With G₀W₀@HSE06, we obtain for MnCdOF2 in I212121 (start: HSE06) a G₀W₀(HSE06) fundamental gap of 3.66 eV, a smallest same-spin direct gap from G0W0 on top of HSE06 of 3.66 eV, an exchange splitting of the conduction band minimum from G0W0 on top of HSE06 of 0.00 eV and an energy separation between spin-up and spin-down valence band maxima from one-shot GW on HSE06 of 0.00 eV.

With G₀W₀@HSE06, we obtain for CrNbO4 (chromium niobate) in Cmmm (start: HSE06) a G₀W₀(HSE06) fundamental gap of 2.37 eV, a smallest same-spin direct gap from G0W0 on top of HSE06 of 2.41 eV, an exchange splitting of the conduction band minimum from G0W0 on top of HSE06 of 0.00 eV and an energy separation between spin-up and spin-down valence band maxima from one-shot GW on HSE06 of 0.00 eV. As measured, CrNbO4 (alloy, P42/mnm) has a band gap of 2.39 eV (UV-vis diffuse reflectance).